Simulation summary

| formula | space group | case | method | remark | result | measured |
|---|---|---|---|---|---|---|
| trigonal CaLaMg₂Ge₂ | P-3m1, No. 164 | - | DFT-r2SCAN | - | resistivity times mean free path along worst axis 69.9 ×10⁻¹⁶ Ω m² | - |
| tetragonal LiMg₂Ga₄(105) slab | I4/mmm, No. 139 | - | DFT-r2SCAN | - | work function 4.0 eV | - |
| orthorhombic BaPbO₃ | - | - | DFT-r2SCAN | - | volume 16 Å³/atom | volume = 15.44 Å³/atom (diffraction) |
| rhombohedral AgZnAl₂ | R3m, No. 160 | - | DFT-r2SCAN | - | reflectance (450 nm) 82 %; reflectance (550 nm) 81 %; reflectance (633 nm) 82 %; reflectance (650 nm) 82 % | - |
| BiScS3 | Pnma | - | r2SCAN+rVV10 | - | density 5.23 g/cm³; energy above competing phases 18 meV/atom; cohesive energy 4.51 eV/atom | - |
| monoclinic CsAgHfTe₃ | P2₁/m, No. 11 | H interstitial | r2SCAN+rVV10 with HSE06 band edges | further charges may be stable | transition level above valence band (+1/-1) 0.19 eV; transition level below conduction band (+1/-1) 0.59 eV | - |
| ZrNb2Mo | Immm | - | DFT-r2SCAN | - | states at the Fermi level per eV per atom of its element (Zr 4d) 0.75; states at the Fermi level per eV per atom of its element (Nb 4d) 1.05; states at the Fermi level per eV per atom of its element (Mo 4d) 0.82 | - |
| orthorhombic BaVSi₂O₇ | Cmcm, No. 63 | - | r2SCAN+U | - | spontaneous polarisation 0.0 μC/cm² | - |
| MnAu5Ga | Cmcm | - | r2SCAN with spin–orbit coupling | - | magnetic anisotropy constant 0.57 MJ/m³; magnetic anisotropy energy 0.44 meV per magnetic atom | - |
| monoclinic C₈H₆CrO₃ | P2₁/c, No. 14 | - | r2SCAN+rVV10 | - | hole mass (along b) 16 m_e; hole mass (at 13° from the normal to the bc plane) 28 m_e | - |
| K3MoO3F3 | R3 | - | DFT-r2SCAN | - | formation energy -2.7 eV/atom | - |
| CaPdSn2 | Cmcm | - | DFT-r2SCAN | - | elastic constant (C11) 123 GPa; elastic constant (C12) 39.6 GPa; elastic constant (C13) 71.6 GPa; elastic constant (C22) 88.8 GPa; elastic constant (C23) 36.3 GPa; elastic constant (C33) 95.9 GPa | - |
| fcc Ni(100) deposited on cubic YN(100) | - | - | r2SCAN+rVV10 | this method failed a lab check: work of separation | work of separation 2.37 J/m² | - |
| tetragonal MgCoRh₂ | P4/mmm, No. 123 | - | DFT-r2SCAN | - | reflectance (450 nm) 64 %; reflectance (550 nm) 63 %; reflectance (633 nm) 63 %; reflectance (650 nm) 64 % | - |
| tetragonal CuHg₂AlTe₄ | I-42m, No. 121 | temperature: 600, bands: hse06, carriers: holes, doping: 19 | strained cells' levels (r2SCAN, without spin-orbit coupling) | - | holes' deformation potential 2.3 eV | - |
| tetragonal TiPt₅Zn₂ | I4/mmm, No. 139 | - | DFT-r2SCAN | - | states at the Fermi level 0.50 per eV per atom | - |
| orthorhombic TiV₂Ga₃ | Cmmm, No. 65 | under uniaxial strain of +2.4% in the [010] direction, other dimensions fixed | PET-OMAD-S (machine-learned potential) | - | lowest optical phonon at the zone centre (negative if imaginary) 158.9 cm⁻¹ | - |
| Hf4WCr | P4/mmm | - | BLYP | doubtful: it includes the strain energy of another functional's geometry | formation energy 0.1 eV/atom | - |
| orthorhombic NbTaV | Imma, No. 74 | - | DFT (LDA) | - | density of states within about 0.4 eV of the Fermi level 1.223 states/eV per atom | - |
| Mo2SiSe2S4 | P-3m1 | - | r2SCAN+rVV10 | - | energy above competing phases 40 meV/atom | - |
| kesterite Ag₂ZnSnTe₄ | - | F replacing Te | DFT-HSE06 | further charges may be stable | transition level above valence band (+1/-1) 0.50 eV; transition level below conduction band (+1/-1) 0.38 eV | - |
| BaSi₀.₆₂₅Ge₀.₃₇₅O₃ | P2₁2₁2₁, No. 19 | random substitutional alloy | DFT-HSE06 | - | calculated band gap 5.9 eV | - |
| BaCaTiSnO6 | F-43m | - | HSE06+BSE | - | binding energy of the lowest direct exciton 0.811 eV; refractive index at 589 nm with excitons 2.233 | - |
| orthorhombic YHfCo₂Zn | Imm2, No. 44 | - | DFT-r2SCAN | - | states at the Fermi level per eV per atom of its element (Y 4d) 0.49; states at the Fermi level per eV per atom of its element (Hf 5d) 0.71; states at the Fermi level per eV per atom of its element (Co 3d) 0.40; states at the Fermi level per eV per atom of its element (Zn 3d) 0.012 | - |